Simulation summary

With r2SCAN meta-GGA, we obtain for In2Ga2AlAs5 in I-4m2 (remark: without LO-TO splitting) a highest phonon wavenumber at q = 0 (without LO–TO splitting) of 366 cm⁻¹.
Calculations on melilite-type Dy2Be2GeO7 with HSE06 hybrid DFT yield an ε∞ of 3.42, a refractive index (RI) of 1.85, an optical birefringence of 0.037, a normal-incidence reflectance below the band gap of 0.089 and an optical polarizability of 13.9 Å³ per formula unit.
Calculations on InAlO2 in Pna21 with DFT (PBEsol) yield a B0 of 32 GPa.
Calculations on CrRh4AuGa2 in P4/mmm with r2SCAN meta-GGA yield a largest local spin moment inside an integration sphere of 2.47 μB.
With r2SCAN meta-GGA, we obtain for spinel cobalt(II,III) sulfide (remark: without LO-TO splitting) a highest phonon wavenumber at q = 0 (without LO–TO splitting) of 392 cm⁻¹. Experimentally, Co3S4 (cubic thiospinel, Fd-3m) has a highest zone-centre phonon of 389 cm⁻¹ (film, Raman spectroscopy).
Calculations on C17H17BrN2 in P-1 with r²SCAN+rVV10 yield a calculated smallest valence-to-conduction band separation at the same k-point of 3.45 eV.
Calculations on Nb2B2C in R-3m with PBEsol with the coupling to phonons yield a linear specific heat coefficient of 7.64 mJ/(mol K²).
Calculations on the (001) surface plane of Lu2Se3 (lutetium sesquiselenide) in Fddd with r2SCAN meta-GGA yield a surface energy of 0.54 J/m^2.
Calculations on alpha-iron(II) sulphate in Cmcm with r²SCAN+U yield a TN of 19 K, a T_ord (mean field) of 24 K, a ΘCW of -21 K, a magnon bandwidth W of 4.7 meV, a spin-wave velocity along the fastest direction of 1.8 km/s and a lowest magnon propagation speed of 0.61 km/s. As measured, it has a Néel temperature of 21 K (CrVO4 type) and a Curie-Weiss temperature of -30.5 K (orthorhombic).
Calculations on a lead-on-antimony substitution (Pb_Sb) (7-fold site) in Ba5Sb4 in P21/c (substituted fraction x = 1/16) with r2SCAN meta-GGA yield a net μ_spin per cell of 1 μB.
Calculations on Ca2CdAs2 in Cmc21 with r²SCAN+SOC yield an a-axis Seebeck coefficient αa (undoped, T = 900 K) of -328 μV/K and a Sc (undoped, 900 K) of -212 μV/K.
With r²SCAN+SOC, we obtain for Ti3FeCo2 in P4/mmm a local orbital moment on Co for spin quantisation along the c axis of 0.040 μB and a Co orbital magnetic moment (spin quantization axis along a) of 0.040 μB.
With r2SCAN meta-GGA, we obtain for Sr2CuRhO6 in I4/m (temperature: 300 K) a median free path of the heat carriers of 6.3 nm, a median group velocity vg of the heat carriers of 2.5 km/s and a thermal-conductivity-weighted median phonon lifetime of 2.5 ps.
With r²SCAN+D4, we obtain for C2Cl4N3P in Cmcm ((010)-plane biaxial strain: +1.5%, cell clamped out of plane) a calculated band gap of 4.02 eV.
With HSE06 hybrid DFT, we obtain for a native silicon interstitial (Si_i) in NaCaSiO3(OH) in P21 a (4+/2+) CTL above the VBM of 3.07 eV and a (4+/2+) CTL below the CBM of 3.22 eV.
Calculations on FeSn(BO3)2 in P-1 with r²SCAN+U yield a C44 of 54.3 GPa, a C55 of 46.6 GPa, a C66 of 86.5 GPa, a C14 of -24.0 GPa, a C15 of 6.4 GPa and a C16 of -4.2 GPa.